When Ni2CuAuSn4 (P-3m1) is calculated with DFT (PBEsol), the volume is 18 Å³ per atom.
We ran non-SCC DFTB (tight binding) on c-BN (at a pressure of 4 GPa) and found that its volume is 6 Å³ per atom. Experiment gives BN (F-43m) at ambient pressure a volume of 5.91 Å³/atom (diffraction).
We ran DFT (PBEsol) on ordered Ba0.75Ca0.25S (Pm-3m) and found that its volume is 30 Å³ per atom.
When wurtzite Si0.5Ge0.5 (P63mc) (-0.8% (0001) biaxial strain) is calculated with SevenNet-0 (machine-learned potential), the volume is 22 Å³ per atom.
We ran DFT (PBE) on Zr2TiAl4Si3 (Amm2) and found that its volume is 17 Å³ per atom.
We ran r2SCAN meta-GGA on Cs2SiTe3 (C2/m) and found that its volume is 46 Å³ per atom.
We ran r2SCAN meta-GGA on K2CdNiF6 (Fm-3m) and found that its volume is 15 Å³ per atom.
We ran DFT (PBEsol) on YGaN2 (I-42d) and found that its volume is 13 Å³ per atom.
When Na3MnNH2 (P4/nmm) is calculated with r2SCAN+rVV10, the volume is 14 Å³ per atom.
We ran r2SCAN meta-GGA on NaRhH3 (P63/mmc) and found that its volume is 10 Å³ per atom.
When Na2BeI4 (Pnma) is calculated with r2SCAN+rVV10, the volume is 35 Å³ per atom.
When Ti2W (P-3m1) is calculated with r2SCAN meta-GGA, the volume is 16 Å³ per atom.
We ran DFT (PBEsol) on stannite Cu2ZnGeSe4 (I-42m) and found that its volume is 21 Å³ per atom. When it is measured, the volume is 21.73 Å³/atom (diffraction).
We ran DFT-LDA on FeSi-type RuSi (P213) and found that its volume is 13 Å³ per atom.
We ran DFT (PBEsol) on La3YN (Pm-3m) and found that its volume is 27 Å³ per atom.
When EuSi2O2N2 (Cmc21) is calculated with r2SCAN meta-GGA, the volume is 12 Å³ per atom.